Ag6CoF12 in P-1 | r2SCAN+U | V/N 14.3 Å3/atom
CaCoSi₂O₆ pyroxene | r2SCAN+U | V/N 11.1 Å3/atom; vs experiment: volume = 11.09 Å³/atom (diffraction)
Ca₂AuCu in #123 | DFT-PBEsol | V/N 22.1 Å3/atom
CoAg₆ in #166 | DFT-PBEsol | V/N 15.9 Å3/atom